Formula & Space group & System & Method & Remark & Calculated band gap [eV] & experimental value \\
\hline
BaTcO$_3$ & Pm-3m & - & HSE06 & - & 2.79 & - \\
Ti$_3$RuPd$_4$ & P4/mmm & - & LDA (VWN) & - & 0.00 & - \\
Mg4PtAu3Ga2 & C2 & - & r²SCAN & - & 0.00 & - \\
La$_2$ScRhO$_6$ & P2$_1$/c & - & HSE06 & - & 3.60 & - \\
CrNi$_6$Bi & P4/mmm & - & MVS & - & 0.00 & - \\
(O$_2$)Bi$_2$F$_6$ & Cmce & - & HSE06 & - & 3.86 & - \\
ScZr$_2$TiCo$_2$ & Ibam & - & r²SCAN & - & 0.00 & - \\
InGaAlSb$_3$ & Cc & - & PBEsol & - & 0.31 & - \\
Li$_2$InGaSe$_2$Te$_2$ & Aem2 & - & r²SCAN & - & 1.23 & - \\
LiLa2HO3 & Immm & - & HSE06 & - & 3.13 & - \\
V2CSb & P63/mmc & - & LDA & - & 0.00 & - \\
ZnMo$_2$O$_7$ & Pa-3 & - & r²SCAN & - & 3.86 & - \\
Bi$_2$Sn$_2$Te$_5$ & P-3m1 & - & HSE06 & - & 0.80 & - \\
herzenbergite (stannous sulfide) & - & - & HSE06 & - & 0.67 & band gap 1.08 eV (orthorhombic, single crystal, 300 K, indirect, optical absorption) \\
C$_6$H$_8$N$_2$S$_4$ & P2$_1$/c & - & HSE06 & - & 3.53 & - \\
Fe2Cr3O12 & P21/c & - & HISS & not the ground state & 3.46 & - \\
NbO2 & Fm-3m & - & r2SCAN+SOC & - & 0.00 & NbO2 (I41/a): band gap 0.88 eV \\
Hg$_3$Zn$_4$Te$_7$ & R3m & biaxially strained by -1.5% in the (0001) plane & vdW-DF-cx & doubtful: the gap is so narrow that the bands may be crossed or inverted & 0.06 & - \\
fcc iridium & Fm-3m & biaxially strained by +1.6% in the (111) plane & HSE06 & - & 0.00 & unstrained Ir (Fm-3m): band gap 0 eV (a metal, no gap) \\
MgIn$_2$HfN$_4$ & P2/m & - & r²SCAN & - & 2.08 & - \\
C$_{18}$H$_{10}$Cl$_2$Sb$_2$ & P2$_1$/c & - & DD-r2SCANH & - & 4.49 & - \\
MgCd2HgSe4 & Pmm2 & - & rMS-RPBEl & - & 0.75 & - \\
Cd$_3$ZnSe$_4$ & P3m1 & lattice parameters set to Cd$_3$ZnS$_4$ values & HISS & - & 2.39 & - \\
Zr$_4$P$_2$Se$_3$S & Pm & -0.75% [100] uniaxial strain & LDA & - & 0.00 & - \\
C10H18FNO3 & P21 & - & r2SCAN+rVV10 & - & 5.45 & - \\
Sc2ZrTaN4 & P2/m & +2.25% uniaxial strain along [001], other dimensions held & PBEsol & - & 0.00 & - \\
CaCd$_2$Sb$_2$ & P-3m1 & - & HSE06 & - & 0.77 & - \\
IrSbSe$_4$ & C2/m & - & r2SCAN+rVV10 & - & 0.63 & - \\
V$_3$CSe$_3$ & P2$_1$/m & - & HSE06 & - & 0.10 & - \\
BaGa$_4$O$_7$ & Pmn2$_1$ & biaxially strained by +1% in the (001) plane & HSE06 & - & 4.64 & - \\
BiInF$_6$ & R-3 & - & HSE06 & doubtful: it relaxed to a cell whose proportions differ from the given one's by over 8% & 5.46 & - \\
vanadium dioxide fluoride & Pbcm & - & HSE06 & - & 4.38 & - \\